Q: What does PBEsol+DMFT give for hexagonal Zr3RhFe2Al3 [P-62m]?
A: The largest lasting magnetic moment of any d shell in the paramagnetic regime is 0.380 μB, the maximum equal-time d-shell moment is 1.815 μB and the m*/m_band is 1.257.

Q: What does r2SCAN+rVV10 give for monoclinic Sb2SiS6 [C2]?
A: The calculated minimum direct band gap is 2.19 eV.

Q: What does r2SCAN with spin–orbit coupling give for electrons in Ta2NiRuSn2 [I-42d] (remark: The undoped crystal's own electrons and holes change the coefficient by 10 μV/K or more up to 10¹⁹ per cm³ at 600 K and up to 10¹⁹ at 900 K, and the second set's often at heavier doping and lower temperature too. Those values hang on the gap, and on giving electrons and holes the same relaxation time. HSE06 gives these bands a gap of 0.64 eV)?
A: The thermoelectric power at 300 K and a carrier density of 1e+18 cm⁻³ is -512 μV/K, the thermoelectric power at 300 K and a carrier density of 1e+19 cm⁻³ is -317 μV/K, the thermoelectric power at 300 K and a carrier density of 1e+20 cm⁻³ is -140 μV/K and the thermoelectric power at 300 K and a carrier density of 1e+21 cm⁻³ is -40 μV/K.

Measurements on PuH2 (Fm-3m) find a density of 10.4 g/cm³ (298 K).
Task: estimate the r²SCAN result for fluorite-type plutonium dihydride.
Answer: elastic shear modulus 44.3 GPa, tensile modulus 110 GPa, ν 0.24, volumetric mass density 10.8 g/cm³, incompressibility K 69.6 GPa and A^U 0.75

Q: What does r²SCAN give for orthorhombic CaLaInSn [Pmmm]?
A: The stiffness matrix element C11 is 87.3 GPa, the stiffness matrix element C12 is 38.1 GPa, the stiffness matrix element C13 is 36.2 GPa, the stiffness matrix element C22 is 81.8 GPa, the stiffness matrix element C23 is 18.1 GPa and the stiffness matrix element C33 is 75.7 GPa.

Task: estimate the r²SCAN result for monoclinic Ca2Mg3Ga2 [C2/m].
Answer: average volume of calcium atoms by Bader partitioning 16.3 Å3, average volume of magnesium atoms by Bader partitioning 14.7 Å3 and average volume of gallium atoms by Bader partitioning 47.3 Å3

Q: What does r2SCAN+rVV10 give for the tetragonal Mn2Au(001)/trirutile-type MgTa2O6(100) interface?
A: The smallest cross-interface atomic separation is 1.87 Å and the interface dipole is -1.28 eV.

Task: estimate the r²SCAN result for TiV3W4 [Pmmm].
Answer: electronic density of states N(EF) with SO coupling 1.04 per eV per atom and SOC-corrected cohesive energy 6.13 eV/atom

Task: estimate the HSE result for F on O's site in Li2Mg2P3O9N [P213] (site 12b at 0.01 0.89 0.21).
Answer: ε(+1/-1) − Ev 4.30 eV and Ec − ε(+1/-1) 3.16 eV

Q: What does GGA-PBEsol give for Ni5Cu [P-6m2] (+1.5% biaxial strain in the (0001) plane)?
A: The lattice parameter a is 2.490 Å, the lattice parameter c is 12.01 Å, the volumetric mass density is 9.190 g/cm³, the average nearest-neighbor distance ⟨dNN⟩ is 2.452 Å, the minimum distance from Cu to its nearest neighbors is 2.490 Å and the maximum first-shell bond length around copper is 2.502 Å.

Q: What does r2SCAN+rVV10 give for Ru2O5 [C2/m]?
A: The net magnetization is 0.28 μ_B/atom.

Task: estimate the r2SCAN+U+rVV10 result for trigonal Mg2MnI6 [P-31m].
Answer: energy above hull (E_hull) 0.0 meV/atom, volumetric mass density 4.67 g/cm³ and E_form (SOC) -1.079 eV/atom

Task: estimate the r2SCAN+rVV10 result for tetragonal MgMn2Te3 [P4/nmm].
Answer: volumetric mass density 5.15 g/cm³, signed distance to the hull of all other phases (positive above) 28 meV/atom and energy of cohesion 3.40 eV/atom

Q: What does r2SCAN shifted to the HSE06 gap give for tetragonal NaAgCu2Cl4 [I-42m]?
A: The calculated offset of the absorption onset above the band gap is 0.03 eV, the absorption threshold for vertical transitions at α = 10 μm⁻¹ is 4.65 eV, the α_dir(589 nm) is 0.00 per μm and the theoretical maximum power conversion efficiency of a 0.5 μm thick solar cell from direct absorption is 9.7 %.

Q: What does r2SCAN with HSE06 band edges give for an oxygen vacancy in trigonal Ag25Bi3O18 [P-3] (6g site (0.08, 0.17, 0.7), chemical potentials set by the decomposition products) (remark: further charges may be stable; From another starting structure this defect rearranged the whole cell, so a lower form exists, its energies are upper limits, and its levels may be wrong)?
A: The formation energy (charge 0, Fermi level at VBM) is 0.68 eV.

Q: What does r2SCAN+rVV10 give for the CsCl-type TiTc(100)/SiO2(001) (I-42d) interface?
A: The smallest cross-interface atomic separation is 2.00 Å and the interface dipole is -2.88 eV.

Q: What does r2SCAN+rVV10 give for monoclinic Rb2CdUSe4 [P2/m]?
A: The formation energy from the elements is -1.34 eV/atom.

Task: estimate the r2SCAN+U result for monoclinic NiMnP2O7 [C2] (evaluated at temperature T = 300 K).
Answer: cubic anharmonic force as a percentage of the harmonic force at classical thermal displacements 13 and coherence contribution to lattice thermal conductivity in percent 26

Q: What does r2SCAN with spin–orbit coupling give for tetragonal BaCdSbF [P4/nmm] (remark: The undoped crystal's own electrons and holes change the coefficient by 10 μV/K or more up to 10¹⁹ per cm³ at 600 K and up to 10¹⁹ at 900 K, and the second set's often at heavier doping and lower temperature too. Those values, of which some even have their sign reversed, hang on the gap, and on giving electrons and holes the same relaxation time. r2SCAN usually makes a gap too narrow. HSE06 gives these bands a gap of 0.65 eV)?
A: The intrinsic carrier conc. (T = 300 K) is 8.3e+15 cm⁻³, the intrinsic carrier conc. (T = 600 K) is 8.6e+17 cm⁻³ and the intrinsic carrier conc. (T = 900 K) is 5.2e+18 cm⁻³.

Task: estimate the r2SCAN+U result for monoclinic PbFeGe3O7(OH)2·H2O [P21/m] (remark: without LO-TO splitting).
Answer: highest phonon wavenumber at q = 0 (without LO–TO splitting) 3508 1/cm

As measured, NaRhO2 (R-3m) has a band gap of 1.8 eV (298 K, UV-vis diffuse reflectance).
Task: estimate the HSE result for NaRhO2 [P63/mmc].
Answer: calculated minimum direct band gap 3.21 eV

Task: estimate the PBEsol+DMFT result for monoclinic Ni3Sn2Sb2 [Cm].
Answer: largest lasting magnetic moment of any d shell in the paramagnetic regime 0.046 μB, maximum equal-time d-shell moment 0.958 μB and m*/m_band 1.178

Q: What does r2SCAN+rVV10 with HSE06 band edges give for orthorhombic Sr2Ta2O7(010) on top of tetragonal BaSrTi2O6(100) [perovskite (110)]?
A: The VBO (Sr2Ta2O7 relative to BaSrTi2O6) is -0.84 eV and the CBO (Sr2Ta2O7 relative to BaSrTi2O6) is 0.21 eV.

Q: What does r²SCAN give for tetragonal Ca2Pd5As2 [P4/mmm]?
A: The dNN(Pd–As) is 2.45 Å, the dNN(Ca–Pd) is 2.92 Å and the Pd–Pd nearest-neighbor distance is 2.92 Å.

Task: estimate the HSE result for an interstitial hydrogen atom next to a selenium-on-phosphorus substitution in zinc-blende indium phosphide.
Answer: complex binding energy for (Se_P–H_i)⁺² from Se_P⁺¹ + H_i⁺¹ (energy cost of separating the pair) -0.41 eV and complex binding energy for (Se_P–H_i)⁰ from Se_P⁺¹ + H_i⁻¹ (energy cost of separating the pair) 0.59 eV

Q: What does r2SCAN with spin–orbit coupling give for monoclinic AsTeSe [C2/m] (remark: The undoped crystal's own electrons and holes change the coefficient by 10 μV/K or more up to 10¹⁹ per cm³ at 600 K and up to 10¹⁹ at 900 K, and the second set's often at heavier doping and lower temperature too. Those values hang on the gap, and on giving electrons and holes the same relaxation time. r2SCAN usually makes a gap too narrow. HSE06 gives these bands a gap of 0.43 eV)?
A: The lowest principal conductivity over scattering time at 300 K without doping is 0.013 ×10¹⁸ per Ω m s, the lowest principal conductivity over scattering time at 600 K without doping is 0.35 ×10¹⁸ per Ω m s and the lowest principal conductivity over scattering time at 900 K without doping is 1.6 ×10¹⁸ per Ω m s.

Task: estimate the r²SCAN result for monoclinic Mg2MnTi2S6 [C2/m].
Answer: stiffness matrix element C44 44.1 GPa and stiffness matrix element C55 46.0 GPa

Task: estimate the MACE-MPA-0 (machine-learned potential) result for tetragonal Sr4In2C [I41/amd].
Answer: min. optical phonon freq. at Γ (imag. as negative) 38.14 1/cm

Q: What does r²SCAN give for Ti5Rh6Ga [Immm]?
A: The EFG Vzz (Ga) is -1.58 ×10²¹ V/m², the gallium electric field gradient (EFG) asymmetry parameter is 0.04, the Ga NQCC (absolute value) is 6.52 MHz and the highest NQR transition frequency for Ga is 3.26 MHz.

In experiments on BiPtTe (C2, Pa-3), the superconducting temperature is 1.15 K.
Q: What does r²SCAN give for cubic BiPtTe [P213]?
A: The EPC constant λ is 0.44, the share of the total EPC constant due to the three lowest-frequency phonon branches is 16 %, the Tc is 0.34 K, the Tc (anisotropic) is 0.41 K, the superconducting transition temperature from the McMillan formula is 0.39 K and the Allen–Dynes Tc is 0.40 K.

Q: What does r²SCAN give for tetragonal CaRu2Zn2C [P4/mmm]?
A: The mean atoms-in-molecules (AIM) charge on Ca is 1.42 e, the mean atoms-in-molecules (AIM) charge on Ru is -0.08 e, the mean atoms-in-molecules (AIM) charge on Zn is -0.11 e and the mean atoms-in-molecules (AIM) charge on C is -1.04 e.

Task: estimate the r²SCAN result for rhombohedral Na4BiPu3S8 [R-3m].
Answer: mn* parallel to the (001) plane 8.5 m_0 and electron m* (∥ c) 33 m_0